Calculated properties

Ba2 Bi1 O6 Sr1 (P2₁/c) by r2SCAN -> calculated band gap Eg 0.00 eV
Ir1 S6 Ta2 (C2/m) by r²SCAN+rVV10 -> plasma frequency 2.42 eV, RMS Fermi velocity 4.15 ×10⁵ m/s, ρλ 37.3 ×10⁻¹⁶ Ω m², minimum plasma frequency 0.31 eV, ωp,max 4.14 eV, best-axis ρλ 13.1 ×10⁻¹⁶ Ω m²
As3 In5 Sb2 (R3m) by r2SCAN -> wavenumber of the lowest-lying optical phonon at the Brillouin zone centre (negative if imaginary) 27.24 cm⁻¹, average κL at 300 K 11.25 W/m·K, phonon thermal conductivity κph in the plane normal to c at 300 K 11.80 W/m·K, mean κ_lat of the monoisotopic crystal at T = 300 K 11.29 W/m·K
Mo5 Ta1 (Cmmm), external pressure of 15 GPa by r2SCAN -> wavenumber of the lowest-lying optical phonon at the Brillouin zone centre (negative if imaginary) 174.5 cm⁻¹
Li4BiMnO6 (C2) by r²SCAN+U -> calculated band gap Eg 1.05 eV
spinel manganese ferrite (Fd-3m) by GW (G0W0@r²SCAN) -> calculated smallest direct band-gap energy Eg,dir 1.29 eV, bandgap calculated with spin–orbit coupling (SOC) 1.30 eV, magnitude of the valence-band-edge exchange splitting 0.57 eV, energy separation between the spin-up and spin-down conduction band minima 2.09 eV, QP weight at the VBM 0.67, quasiparticle residue at the bottom of the conduction band 0.63; vs lab value: MnFe2O4 (Fd-3m): band gap 1.5 eV (nanostructure, 6 nm, diffuse reflectance)
ThCr2Si2-type BaRh₂As₂ by rSCAN -> calculated band gap Eg 0.00 eV
Sr2NiIn2 (C2/m) by r2SCAN -> B0 38 GPa
Gd1 I6 K2 Tl1 (C2) by r²SCAN+rVV10 -> average QTAIM charge of K 0.83 e, average QTAIM charge of Tl 0.60 e, average QTAIM charge of Gd 1.89 e, average QTAIM charge of I -0.69 e
SnCdTe2 (P3m1) by r²SCAN+rVV10 -> wavenumber of the lowest-lying optical phonon at the Brillouin zone centre (negative if imaginary) 16.35 cm⁻¹
Sc6 Te2 Zn1 (P-62m) by MS-B86bl -> density of states within about 0.4 eV of the Fermi energy 1.057 states/eV per atom
As3 Mn1 Sr3 (Pnma), temp. 600 K by r²SCAN+rVV10 -> frequency at 50% cumulative lattice thermal conductivity 42 cm⁻¹, frequency at 90% cumulative lattice thermal conductivity 96 cm⁻¹
Pd3AgSb8 (R-3) by r2SCAN -> unscreened free-carrier plasma energy ħω_p 3.27 eV, energy of the lowest plasmon mode 15.69 eV, quasi-static Q_LSPR (−ε1/ε2) at 633 nm 0.05, fraction of incident sunlight absorbed by an opaque specimen 36 %, light transmittance τv of a 10 nm layer 14 %, width of the energy range where the principal components of Re ε differ in sign 0.00 eV
Ge1 Mn1 O1 (Pmn2₁) by r2SCAN -> average atomic basin volume of manganese from Bader analysis 10.7 Å3, average atomic basin volume of germanium from Bader analysis 18.3 Å3, average atomic basin volume of oxygen from Bader analysis 12.0 Å3
Cr1 Ir9 W2 (P4/mmm) by r2SCAN -> density of states at the Fermi level 0.51 per eV per atom
Ge2 Lu1 Ni2 (I4/mmm) by r2SCAN -> Ge 4s orbital occupancy per atom 1.3, Ge 4s-band center vs. EF (occupied states) -9.58 eV, Ge 4p orbital occupancy per atom 3.1, Ge 4p-band center vs. EF (occupied states) -3.85 eV